DFT results

Measurements on InS (Pnnm) find a highest zone-centre phonon of 317.6 cm⁻¹ (single crystal, 300 K, Raman scattering). r2SCAN+rVV10 gives InS (R-3m) (remark: without LO-TO splitting) a highest zone-center phonon frequency of 296 cm⁻¹.
r²SCAN predicts that Ac2YTl3Te6 (C2/m) has a volume of 38.8 Å³ per atom.
r²SCAN predicts that AlCdCuS3 (Cm, #8) has a shear modulus of 27.6 GPa, a Young's modulus of 73.8 GPa, a Poisson ratio of 0.34, a density of 4.05 g/cm³, a hydrostatic bulk modulus of 75.8 GPa and a universal anisotropy index of 0.99.
r²SCAN predicts that a substitutional P impurity at the Ge site complexed with a substitutional P impurity at the Si site in zinc-blende SiGe (ordered arrangement of the alloy atoms) (remark: P_Ge–P_Si(+2) can rearrange into a lower defect; P_Ge–P_Si can rearrange into a lower defect) has a transition level above valence band (+2/+1) of 0.05 eV.
r²SCAN gives Pt3Cu2 (P-3m1) a nearest neighbours (Pt–Cu) of 2.64 Å.
r2SCAN+rVV10 gives BaSrSb (P4/nmm) a calculated band gap of 0.00 eV.
r2SCAN+rVV10 gives CuNdTe2 (P21/c, #14) a volume of 27.0 Å³ per atom.
r²SCAN gives AgPt2Sr6 (P-31m, #162) a width of hyperbolic range of 0.00 eV and a mean interband ε2 from 800 to 2500 nm of 27.
r²SCAN gives GaZn5Ni4 (C2/m, #12) a unscreened plasma energy of free electrons of 5.21 eV, a least unscreened plasma energy over polarisations of 4.66 eV, a lowest plasmon of 13.88 eV, a plasmonic quality −ε1/ε2 at 633 nm of 0.68, a sunlight absorbed by an opaque piece of 35 % and a daylight through a 10 nm film of 35 %.
r²SCAN predicts that the (100) surface of Heusler Ni2ZrIn (Fm-3m) (ending in ZrIn over 2 Ni) has a work function of 3.98 eV.
r²SCAN gives ReK4O4 (C2/m, #12) an energy above hull of 32 meV/atom, a cohesive energy of 4.09 eV/atom, a density of 3.85 g/cm³ and a formation energy with spin-orbit coupling of -1.604 eV/atom.
r2SCAN+rVV10 gives NaMn(SCN)3·3H2O (P-3, #147) a vibrational free energy (50 K) of 147 meV/atom, a vibrational free energy (100 K) of 144 meV/atom, a vibrational free energy (200 K) of 133 meV/atom, a vibrational free energy (298 K) of 116 meV/atom, a vibrational free energy (600 K) of 31 meV/atom and a vibrational free energy (1000 K) of -127 meV/atom.
r²SCAN predicts that SnMgNd2O6 (P21/c, #14) has a mean on site force constant (Nd) of 214 N/m, a mean on site force constant (Mg) of 169 N/m, a mean on site force constant (Sn) of 462 N/m and a mean on site force constant (O) of 181 N/m.
r2SCAN shifted to the HSE06 gap gives Sn2SrBa3 (Ibam, #72) a calculated onset above band gap of 0.04 eV, an onset of direct absorption at 10 per μm of 1.37 eV, a direct absorption at 589 nm of 65 per μm and an efficiency of an ideal solar cell 0.5 μm thick by direct absorption of 8.1 %.
anisotropic Eliashberg theory in r2SCAN predicts that TaHfC2 (R-3m, #166) has a superconducting temperature by anisotropic Eliashberg theory in r2SCAN of 3.8 K.
r2SCAN+U gives LiAg2CuCl6 (P1) an energy above hull of 42 meV/atom and a density of 3.78 g/cm³.